Computed values

| formula | symmetry | system | method | result | observed |
|---|---|---|---|---|---|
| Bi2CuFeO6 | R3 | - | r2SCAN+U, for one domain at 0 K | magnitude of d_33 along [001] 17.4 pC/N | - |
| Na3HO | P21/m | - | r2SCAN | calculated E_g^dir 2.68 eV | - |
| LaCuAuGa2 | #44 | - | r2SCAN | L* value 80; CIELAB a* (+ red, − green) -2; CIELAB b* 7; C* 7 | - |
| LaY2Mg3Pt3 | #38 | - | r2SCAN | ε″ (interband, 0.5 eV) 82; ε″ (interband, 0.75 eV) 53; ε″ (interband, 1 eV) 42; ε″ (interband, 1.25 eV) 25; ε″ (interband, 1.5 eV) 15; ε″ (interband, 2 eV) 19 | - |
| Sc2(SeO3)3·3H2O | #161 | - | r2SCAN | volume 12.2 Å³/atom | volume = 12.14 Å³/atom (diffraction) |
| MgCdSn2As4 | I-4 | Sn vacancy, site 2d at 0 0.5 0.75, in the growth that favours it most | r2SCAN+rVV10 with HSE06 band edges | formation energy for E_F in the middle of the band gap 1.83 eV | - |
| LaAl4 | #74 | - | r2SCAN | La-5d N(E_F) per eV per La atom 0.35; La-4f N(E_F) per eV per La atom 0.099; Al-3p N(E_F) per eV per Al atom 0.20 | - |
| Cu5MoCl12 | #12 | - | r2SCAN+U+rVV10 | magnetic moment 0.00 μB per atom | - |